crystal & space group & case & functional & remark & result & lab value \\
\hline
monoclinic lithium yttrium tetraphosphate & C2/c & - & r2SCAN & - & elastic constant (C11) 130 GPa; elastic constant (C12) 35.9 GPa; elastic constant (C13) 39.0 GPa; elastic constant (C22) 138 GPa; elastic constant (C23) 10.9 GPa; elastic constant (C33) 115 GPa & - \\
trigonal Y$_2$MgO$_4$ & P$\bar{3}$m1 & - & r2SCAN & - & calculated least direct gap 3.95 eV & - \\
monoclinic BaZnB$_2$O$_5$ & C2 & - & r2SCAN & signs depend on the cell's orientation & electrons' part of the Pockels coefficient (r52) 0.77 pm/V; electrons' part of the Pockels coefficient (r41) 0.75 pm/V; electrons' part of the Pockels coefficient (r63) 0.69 pm/V; electrons' part of the Pockels coefficient (r12) -0.65 pm/V; electrons' part of the Pockels coefficient (r22) 0.59 pm/V; electrons' part of the Pockels coefficient (r61) -0.65 pm/V & - \\
orthorhombic TiAu$_2$Zn$_2$ & Cmcm & - & r2SCAN & - & resistivity times mean free path along worst axis 35.0 ×10⁻¹⁶ Ω m² & - \\
Fe (110) in contact with ε-TaN-structured TaN (11$\bar{2}$0) & - & - & r²SCAN+rVV10 & - & work of separation 3.21 J/m²; work of adhesion (at most twice the metal's surface energy) 3.21 J/m²; contact angle 82.5 degrees; spacing 1.70 Å & - \\
orthorhombic RbCdAuS$_2$ & Pcca & - & r²SCAN+rVV10 & - & electrons per atom (filled shells, Rb 4p) 6.0; band centre from the valence band top (filled shells, Rb 4p) -10.77 eV; electrons per atom (filled shells, Cd 4d) 10; band centre from the valence band top (filled shells, Cd 4d) -8.05 eV; electrons per atom (filled shells, Au 5d) 9.6; band centre from the valence band top (filled shells, Au 5d) -3.29 eV & - \\
cubic Rb$_4$Pa$_3$NpO$_{12}$ & Im$\bar{3}$m & - & r2SCAN & - & calculated band gap 1.2 eV & - \\
BaTa4C6 & P4/mmm & - & r2SCAN & - & density of states within about 0.4 eV of the Fermi level 0.489 states/eV per atom; shear modulus (Hill average) 52.92 GPa; Young's modulus (Hill average) 144.3 GPa; elastic constant C11 330.8 GPa; elastic constant C12 99.29 GPa; elastic constant C13 112.5 GPa & - \\
amorphous O-Zr-Al (18.2 at.% Zr and 18.2 at.% Al, balance O) & - & oxygen self-interstitial (O$_\text{i}$), mean over sites & HSE06 & this method failed its lab check; a learned potential made the glass & transition level above valence band (0/-2) 2.06 eV; transition level below conduction band (0/-2) 3.22 eV & - \\
orthorhombic ordered Ga$_{0.125}$Al$_{0.875}$N & Cmmm & -2% biaxial strain in the (001) plane & r2SCAN & - & longest distance from Al to its first shell of neighbours 2.020 Å; strain normal to the (001) plane 0.620 % & - \\
tetragonal V$_2$Co & I4/mcm & - & BEEF-vdW & - & density of states within about 0.2 eV of the Fermi level 1.167 states/eV per atom; shear modulus (Hill average) 63.65 GPa; Young's modulus (Hill average) 172.9 GPa; elastic constant C11 293.1 GPa; elastic constant C12 178.7 GPa; elastic constant C13 133.3 GPa & - \\
orthorhombic NiIn$_8$Se$_6$(1 1 0) & Pnnm & no spin & r²SCAN+rVV10 & - & surface energy 0.5 J/m² & - \\
orthorhombic Sc$_2$Mn$_2$Ni$_3$Rh & Fmmm & - & PBEsol & - & density of states within about 0.2 eV of the Fermi level 0.501 states/eV per atom; spin polarisation near the Fermi level -61.76 %; largest spin moment on one atom 3.560 μB & - \\
tetragonal Ag$_2$Cu$_2$TiTe$_4$ & I$\bar{4}$2m & +0.75% biaxial strain in the (001) plane & r2SCAN & - & lowest optical phonon at the zone centre (negative if imaginary) 45.57 cm⁻¹ & - \\
hexagonal Rb$_5$PdAs$_2$ & P6$_3$/mmc & - & r²SCAN+rVV10 & - & field gradient Vzz (As) -7.21 ×10²¹ V/m²; field gradient's asymmetry (As) 0.00; quadrupole coupling size (As) 54.2 MHz; highest NQR line (As) 27.1 MHz & - \\
cubic Ta$_3$FeAl$_2$C & Fd$\bar{3}$m & - & r2SCAN & - & states at the Fermi level 0.23 per eV per atom & - \\
orthorhombic Ca$_2$MnGaS$_5$ & Cmc2$_1$ & - & r2SCAN & - & gap slope with pressure -56.3 meV/GPa; calculated gap slope with log volume 2.81 eV; calculated least direct gap slope with log volume 2.76 eV; log moment slope with log volume 0.23; hydrostatic bulk modulus 50.0 GPa & - \\
triclinic C$_{17}$H$_{15}$ClO & P$\bar{1}$ & - & r²SCAN+rVV10 shifted to the HSE06 gap & - & refractive index at 589 nm (nearly perpendicular to the ac plane) 1.60; refractive index at 589 nm (at 18° from a) 1.93; refractive index at 589 nm (at 28° from c) 2.43 & - \\
marcasite-type iron diphosphide & Pnnm & - & r2SCAN & - & net moment 0.0 μB per atom & - \\
monoclinic Ti$_4$Cr$_2$C$_3$P$_3$ & C2/c & - & r2SCAN & - & mean Bader basin volume (Ti) 8.5 Å³; mean Bader basin volume (Cr) 8.9 Å³; mean Bader basin volume (C) 12.3 Å³; mean Bader basin volume (P) 18.3 Å³ & - \\
Ir3Co & I4/mmm & +2% uniaxial strain along [001], other dimensions held & LDA & - & net moment 0.1 μB per atom & - \\
tetragonal V$_3$S$_2$ & I4/mmm & - & r²SCAN+rVV10 & - & wavelength (dip in reflectance) 400 nm; reflectance (dip in reflectance) 43 % & - \\
rutile iridium(IV) oxide & - & - & PBE & - & volume 11 Å³ per atom & volume = 10.68 Å³/atom (diffraction) \\
hexagonal SrCuBi & P$\bar{6}$m2 & - & PET-MAD-S 1.6 (machine-learned potential) & without LO-TO splitting & top optical phonon 171 cm⁻¹ & - \\
cubic yttrium sesquioxide & - & calcium-on-yttrium substitution (Ca$_\text{Y}$), site 8a at 0 0 0, in the growth that favours it most & r²SCAN with HSE06 band edges & further charges may be stable & formation energy with Fermi level in mid gap -0.16 eV & - \\
NaLi3Ru2O6 & C2/m & - & r2SCAN & - & field gradient Vzz (Na) -0.51 ×10²¹ V/m²; field gradient's asymmetry (Na) 0.45; quadrupole coupling size (Na) 1.28 MHz; highest NQR line (Na) 0.662 MHz; field gradient Vzz (Ru) -5.50 ×10²¹ V/m²; field gradient's asymmetry (Ru) 0.26 & - \\
rhombohedral Rb$_4$Ce$_3$HfSe$_8$ & R$\bar{3}$m & - & r²SCAN+rVV10 & - & sizes of spin moments (with spin-orbit coupling, Ce) 1.06 μB; sizes of spin moments (with spin-orbit coupling, Hf) 0.18 μB; net spin moment (with spin-orbit coupling) 3.83 μB per formula unit & - \\
cubic Ti$_6$Ta$_2$Co$_{17}$Al$_6$Si & Fm$\bar{3}$m & - & r2SCAN & - & net moment 0.4 μB per atom & - \\
tetragonal Ti$_2$VSi$_2$ & P4/mbm & +1% uniaxial strain along [110] & HSE06 & - & lowest optical phonon at the zone centre (negative if imaginary) 140.4 cm⁻¹ & - \\
CrPuO3 & Pnma & - & r²SCAN+U & - & energy above hull 0.0 meV/atom; density 9.94 g/cm³ & density = 9.727 g/cm³ (perovskite, from unit-cell volume) \\
Zr$_2$Rh in contact with diamond (110) & - & - & r2SCAN & - & interface energy 3.20 J/m² & - \\
Bi in contact with ZnS (001) & - & - & r²SCAN with HSE06 band edges & this method failed a lab check: a barrier's change between two contacts on one III–V crystal; this method failed a lab check: a barrier's change between two nitrides or other such compounds on Si or Ge & electron barrier 1.62 eV; hole barrier 1.73 eV & Bi on ZnS: Schottky barrier for electrons = 1.14 eV (300 K, n-type, highest reported value) \\